DFT results

Task: estimate the N12 result for Ba2Ag2S2Se [C2/m, monoclinic] (+3% biaxial strain in the (001) plane).
Answer: volume 29 Å³/atom

Task: estimate the DFT (r2SCAN) result for Pd12Ag5Au [C2/m, monoclinic].
Answer: volume 16 Å³/atom

Q: What does r2SCAN+rVV10 give for BaSb2Cl12 [P1, triclinic]?
A: The volume is 28 Å³/atom.

Experimentally, BiVO4 (I41/amd) has a volume of 14.63 Å³/atom (diffraction).
Q: What does DFT-PBEsol give for dreyerite (bismuth orthovanadate)?
A: The volume is 14 Å³/atom.

Task: estimate the DFT-PBEsol result for BaSr2CaSeS3 [Pm].
Answer: volume 28 Å³/atom

Task: estimate the DFT (r2SCAN) result for Ta2Nb2TiN5 [P-6m2, hexagonal].
Answer: volume 11 Å³/atom

Task: estimate the DFT (r2SCAN) result for KRb3SeTe [R3m].
Answer: volume 46 Å³/atom

Task: estimate the r2SCAN+rVV10 result for Ba4PtHgI2 [P2/m, monoclinic].
Answer: volume 41 Å³/atom

Task: estimate the DFT-PBEsol result for BaSrAl4S4Se4 [C222] (at 6 GPa).
Answer: volume 22 Å³/atom

Q: What does DFT (r2SCAN) give for AgCd2InSe2S2 [Fmm2, orthorhombic]?
A: The volume is 27 Å³/atom.

Task: estimate the r2SCAN+rVV10 result for struvite-type TlMgAsO4·6H2O.
Answer: volume 10 Å³/atom

Measurements on SiC (51-layer polytype, R3m) find a volume of 10.34 Å³/atom (diffraction).
Task: estimate the DFT (r2SCAN) result for carborundum [P3m1, trigonal].
Answer: volume 10 Å³/atom

Task: estimate the DFT (r2SCAN) result for HfTi2O [Cmmm, orthorhombic].
Answer: volume 14 Å³/atom

Q: What does r2SCAN+D3(BJ) give for laitakarite (Bi4Se2S) (at 4.5 GPa)?
A: The volume is 27 Å³/atom.

Q: What does r2SCAN+rVV10 give for Sr3Pd2Bi3 [Cmcm, orthorhombic]?
A: The volume is 29 Å³/atom.

Task: estimate the DFT (r2SCAN) result for YBe13 [Fm-3c].
Answer: volume 9 Å³/atom

Task: estimate the DFT (r2SCAN) result for V6Sn2O [Fm-3m].
Answer: volume 14 Å³/atom

Task: estimate the DFT-PBEsol result for Na2BrCl [P4/mmm, tetragonal] (3 + 3 superlattice).
Answer: volume 24 Å³/atom

Task: estimate the PET-OMat-S (machine-learned potential) result for W7Ni6 [R-3m, rhombohedral].
Answer: volume 13 Å³/atom

When KLaTe2 (R-3m) is measured, the volume is 38.36 Å³/atom (diffraction).
Q: What does SCAN+rVV10 give for KLaTe2 [R-3m, rhombohedral]?
A: The volume is 39 Å³/atom.

Q: What does PET-OMat-S (machine-learned potential) give for TiTaCo2Si2 [Amm2, orthorhombic] (-3.6% biaxial strain in the (010) plane)?
A: The volume is 13 Å³/atom.

Q: What does r2SCAN+rVV10 give for MgZnSe2 [Pmc2_1, orthorhombic]?
A: The volume is 24 Å³/atom.

Task: estimate the r2SCAN+rVV10 result for BiRuTaO7 [P-1].
Answer: volume 14 Å³/atom

Task: estimate the DFT-PBEsol result for gamma titanium monoaluminide (-0.5% uniaxial strain along [001]).
Answer: volume 16 Å³/atom